Calculated properties

compound & space group & case & functional & calculated band gap [eV] & expt. \\
\hline
C₁₁H₇N & P2₁, #4 & - & HSE06+D3 & 3.5 & - \\
CsGeH & P21/m & - & DFT-r2SCAN & 0.7 & - \\
GaTaO₄ (gallium tantalum oxide) & C2/m, #12 & - & B1WC & 5.6 & GaTaO4 (P2/c): band gap = 4.61 eV (powder, diffuse reflectance) \\
RaMo2TeO9 & P21 & - & DFT-HSE06 & 4.1 & - \\
AlGaP₂Te₄Se₄ & P1, #1 & - & DFT-HSE06 & 1.5 & - \\
ZnSnF6 & R-3 & - & DFT-HSE06 & 6.4 & - \\
WOCl₄ & P-1, #2 & - & DD-r2SCANH & 4.2 & - \\
β-TeO₃ & - & - & DD-r2SCANH with spin-orbit coupling & 3.7 & band gap = 3.1 eV (reanalysis of a published diffuse reflectance spectrum) \\
C₃H₁₀Cl₂N₂O₄ & P-1, #2 & - & DD-RSH-CAM & 10.5 & - \\
CdP₂ (cadmium phosphide) & Pna2₁, #33 & - & DFT-HSE06 & 2.1 & CdP2 (P43212): band gap = 2.02 eV (single crystal, 293 K) \\
Ca₃ZnCoO₆ (calcium zinc cobalt oxide) & C2/c, #15 & - & r2SCAN+U & 1.6 & - \\
Pt-Cu compound Pt₂Cu₅ & C2/c, #15 & (001) surface plane, slab thickness = 10.2 Å & DFT-HSE06 & 0.0 & - \\
BaPd2P & I41/amd & - & r2SCAN+rVV10 & 0.0 & - \\
C₃₀H₂₄CoN₄O₁₄ & P-1, #2 & - & DFT-HSE06 & 2.6 & - \\
Li₈NpTe₆ (lithium neptunium telluride) & R-3, #148 & - & DFT-HSE06 & 1.6 & - \\
PbMg7Zn16S24 & Pm & - & r2SCANh & 3.0 & - \\